DFT (LDA) predicts that GaScAl₂N₄ in R3m, rhombohedral has a volume of 9.1 Å^3/atom.
DFT-r2SCAN predicts that Nb₄SnC₂Bi in P6̄m2, hexagonal has a Bi quadrupolar coupling constant CQ (absolute value) of 435 MHz and a highest Bi NQR frequency of 72.5 MHz.
DD-PBE0 gives FeLiF₆ in R3̄, rhombohedral a calculated E_gap of 5.57 eV.
DFT-r2SCAN predicts that KNiUS3 in Cmcm has a main component Vzz of the EFG tensor at K of -0.74 ×10²¹ V/m², an asymmetry parameter of the electric field gradient at K of 0.47, a K quadrupolar coupling constant CQ (absolute value) of 1.07 MHz, a highest K NQR frequency of 0.556 MHz, a main component Vzz of the EFG tensor at Ni of -4.83 ×10²¹ V/m² and an asymmetry parameter of the electric field gradient at Ni of 0.58.
DFT-HSE06 predicts that Cl on O's site in Sr3O(CO4) in I4/mcm (site 16l at 0.12 0.62 0.33) has a trap level Et − Ev (+/0) of 4.55 eV, a trap depth Ec − Et (+/0) of 2.03 eV, a trap level Et − Ev (0/-) of 4.60 eV and a trap depth Ec − Et (0/-) of 1.98 eV.
DFT-PBEsol gives Ga₂CdCoSr in P4/mmm, tetragonal (in the SrCoZnGa₂ lattice) a density of electronic states g(E) within roughly 0.2 eV on either side of the Fermi level of 0.690 states/eV per atom and a largest single-site spin moment (m_max) of 0.000 μB.
DFT-r2SCAN predicts that TaLaO₄ in P2/c, monoclinic has a hole effective mass mh* at 34° from [100] of 1.3 m₀, a mh* along b of 2.8 m₀ and a hole effective mass mh* at 34° from the (001) normal of 3.3 m₀.
DFT-r2SCAN predicts that alpha-MgSO₄ (at a temperature of 600 K) has a phonon thermal conductivity of 4.5 W/mK, a κ_lat without phonon-isotope scattering of 4.5 W/mK, a κ_lat (grain size 100 nm) of 3.9 W/mK, a lattice thermal diffusivity of 1.4 mm²/s, a ρc_v of 3.19 MJ/(m³ K) and a mode-heat-capacity-weighted average anharmonic linewidth as a percentage of frequency of 3.3.
DFT-r2SCAN predicts that Br at the Se position (Br_Se) (site 2 of 2) in Y₅SbSe₄ in C2/m, monoclinic (1-in-20 replacement) has a unit cell dimension a of 7.196 Å, a cell length b of 20.65 Å, a lattice parameter c of 4.155 Å, an average bond length at the dopant site (6 nearest neighbors) of 3.131 Å and a relative change in mean atomic volume of 0.479 %.
r2SCAN+rVV10 predicts that MnLuRbTe₃ in Cmcm, orthorhombic has a volume of 33.3 Å^3/atom.
DFT-HSE06 gives Cd₂Ag₃AsO₆ in C2/m, monoclinic a calculated E_gap of 1.37 eV.
r2SCAN+rVV10 predicts that ZnIn2Se2S2 in P1 (at 600 K) has a phonon thermal conductivity along the a axis of 2.4 W/mK, a b-direction phonon thermal conductivity kph of 2.7 W/mK and a c-axis lattice thermal conductivity of 3.0 W/mK.
DFT-r2SCAN gives V₆PS in Pm3̄, cubic a heat of formation of -0.59 eV/atom.
DFT (LDA) gives Pd₂TiHfGe₄ in P4mm, tetragonal (remark: doubtful: it includes the strain energy of another functional's geometry) a heat of formation of -0.56 eV/atom.
DFT-r2SCAN gives the (061) Cu₄YBa₂O₈ surface in Cmmm, orthorhombic a surface energy per unit area of 0.90 J m⁻².
r2SCAN+U gives KV(HPO3)2 in Cmc21 a K0 of 55 GPa.
WC predicts that Ru₅TaSi₄ in P4/mmm, tetragonal has a density of electronic states g(E) within roughly 0.2 eV on either side of the Fermi level of 0.376 states/eV per atom.
DFT-r2SCAN predicts that BeAl2SiN4 in I-42m has a root mean square atomic displacement (Be, ∥ c, 298 K) of 0.068 Å, a Be RMS displacement ⊥ c at 298 K of 0.071 Å, a root mean square atomic displacement (Al, ∥ c, 298 K) of 0.054 Å, an Al RMS displacement ⊥ c at 298 K of 0.053 Å, a root mean square atomic displacement (Si, ∥ c, 298 K) of 0.048 Å and a Si RMS displacement ⊥ c at 298 K of 0.050 Å.
DFT-r2SCAN gives tilasite (CaMgAsO₄F) an energy above the convex hull of 0.0 meV/atom, a cohesive energy per atom of 5.09 eV/atom and a ρ_calc of 3.80 g/cm3. Measurements on it find a density of 3.77 g/cm³ (tilasite, measured specific gravity).
DFT-PBEsol predicts that In₄BSb₅ in Imm2, orthorhombic (ε_biax = +1% in the (001) plane) has a volume of 30.9 Å^3/atom.
DFT-r2SCAN predicts that Al₂NP in Pmc2₁, orthorhombic (-4.5% strain along [010], no Poisson relaxation) has an average nearest-neighbor distance ⟨dNN⟩ of 1.998 Å, a minimum distance from N to its nearest neighbors of 1.887 Å and a first-shell N bond distance (max.) of 1.948 Å.
DFT-r2SCAN gives NbMgLiO₄ in P4₃22, tetragonal a K0 of 117 GPa.
DFT-r2SCAN predicts that La2Pt3As in Fmmm has a main component Vzz of the EFG tensor at As of -10.8 ×10²¹ V/m², an asymmetry parameter of the electric field gradient at As of 0.02, an As quadrupolar coupling constant CQ (absolute value) of 81.5 MHz and a highest As NQR frequency of 40.8 MHz.
DFT-r2SCAN predicts that the (110) Heusler AlHfCo₂ surface has a surface energy per unit area of 2.37 J m⁻².
r2SCAN with spin–orbit coupling gives holes in rock-salt SrS a peak τ-scaled power factor σS²/τ at 300 K of 11 ×10¹⁰ W/(m K² s), a peak τ-scaled power factor σS²/τ at 600 K of 37 ×10¹⁰ W/(m K² s) and a peak τ-scaled power factor σS²/τ at 900 K of 69 ×10¹⁰ W/(m K² s).
DFT-r2SCAN gives PbAg₄P₁₀ in R3m, rhombohedral an in-plane electron effective mass m*ab of 0.21 m₀ and an electron m* (∥ c) of 0.39 m₀.
r2SCAN+U predicts that PuCdKBr₆ in P3̄1c, trigonal has a heat of formation of -1.68 eV/atom.
DFT-r2SCAN gives Ag₂GeS₃ in Cc, monoclinic (ε_biax = -3% in the (001) plane) a volume of 21.5 Å^3/atom. Experimentally, unstrained Ag2GeS3 (Cmc21) has a volume of 22.06 Å³/atom (diffraction).
DFT-r2SCAN predicts that K₅CsAs₂ in P3m1, trigonal has a volume of 39.2 Å^3/atom.
DFT-r2SCAN gives Sc2MnOs2Sn in P-3m1 a density of electronic states g(E) within roughly 0.2 eV on either side of the Fermi level of 0.280 states/eV per atom, a spin polarization near EF of 18.03 % and a largest single-site spin moment (m_max) of 3.832 μB.
DFT-HSE06 predicts that the neutral O vacancy (V_O) (next to 1 Mg and 2 Ti) in Ti₂Mg₂SrO₇ in Imm2, orthorhombic (24-atom supercell) (remark: doubtful: the moment doesn't fit the electron count, so bands are partly filled on this k-mesh) has a calculated max. energy gap near EF of 2.428 eV, a calculated E_gap (HOMO-LUMO) of 0.000 eV, a total spin magnetic moment of the cell of 1.5 μB and a largest single-site spin moment (m_max) of 0.334 μB.
r2SCAN shifted to the HSE06 gap gives PuCr₂Na₃S₆ in C2/m, monoclinic a calculated offset of the absorption onset above the band gap of 0.41 eV, a photon energy at which the direct absorption coefficient reaches 10 μm⁻¹ of 2.13 eV, a direct absorption coefficient at 589 nm of 6.9 per μm and a η_max of an ideal 0.5 μm thick solar cell (direct transitions only) of 18.6 %.